Computed values

DFT-r2SCAN gives OSeZr (space group P213, No. 198) a lattice thermal conductivity along a at 300 K by the Boltzmann equation in r2SCAN of 8.10 W/(m K), a lattice thermal conductivity along b at 300 K by the Boltzmann equation in r2SCAN of 8.10 W/(m K), a lattice thermal conductivity along c at 300 K by the Boltzmann equation in r2SCAN of 8.10 W/(m K), a free path beyond which half of the heat is carried at 300 K by the Boltzmann equation in r2SCAN of 49.2 nm, a mean lattice thermal conductivity with one isotope of each element at 300 K by the Boltzmann equation in r2SCAN of 8.38 W/(m K) and a share of the heat-carrying phonons' scattering that is by four-phonon collisions at 300 K by the Boltzmann equation in r2SCAN of 2.6 %.
DFT-r2SCAN predicts that SrY2O4 (space group Pnma) has a lattice thermal conductivity along a at 300 K by the Boltzmann equation in r2SCAN of 3.10 W/(m K), a lattice thermal conductivity along b at 300 K by the Boltzmann equation in r2SCAN of 7.11 W/(m K), a lattice thermal conductivity along c at 300 K by the Boltzmann equation in r2SCAN of 2.92 W/(m K), a free path beyond which half of the heat is carried at 300 K by the Boltzmann equation in r2SCAN of 20.2 nm, a mean lattice thermal conductivity with one isotope of each element at 300 K by the Boltzmann equation in r2SCAN of 4.39 W/(m K) and a share of the heat-carrying phonons' scattering that is by four-phonon collisions at 300 K by the Boltzmann equation in r2SCAN of 11.5 %. Experiment gives SrY2O4 (Pnma) a thermal conductivity of 7.6 W/(m K) (polycrystal, 300 K, 98.8% dense, laser flash) and a thermal conductivity of 7.6 W/(m K) (polycrystal, 99% dense, 300 K, laser flash with DSC heat capacity).
DFT-r2SCAN gives Cu3GaIn2Se6 (space group C2, No. 5) a lattice thermal conductivity along a at 300 K by the Boltzmann equation in r2SCAN of 5.39 W/(m K), a lattice thermal conductivity along b at 300 K by the Boltzmann equation in r2SCAN of 5.75 W/(m K), a lattice thermal conductivity along c at 300 K by the Boltzmann equation in r2SCAN of 5.72 W/(m K), a free path beyond which half of the heat is carried at 300 K by the Boltzmann equation in r2SCAN of 227.9 nm, a mean lattice thermal conductivity with one isotope of each element at 300 K by the Boltzmann equation in r2SCAN of 5.64 W/(m K) and a share of the heat-carrying phonons' scattering that is by four-phonon collisions at 300 K by the Boltzmann equation in r2SCAN of 15.7 %.